Computed values

* Sr₃CdO₄ (space group Pm-3m, no. 221): G0W0@r²SCAN calculated G₀W₀ quasiparticle band gap 2.09 eV
* Pb₃TeSe₂ (space group P-3m1, no. 164): G0W0@r²SCAN calculated G₀W₀ quasiparticle band gap 0.96 eV
* ordered Mg₀.₂₅Zn₀.₇₅S (space group P-43m, no. 215): G0W0@r²SCAN calculated G₀W₀ quasiparticle band gap 4.07 eV [observed: Mg0.25Zn0.75S (alloy, P63mc): band gap 3.95 eV (film, 300 K, optical transmission)]
* AlSbO₄ (space group I4₁md, no. 109): G0W0@r²SCAN calculated G₀W₀ quasiparticle band gap 4.42 eV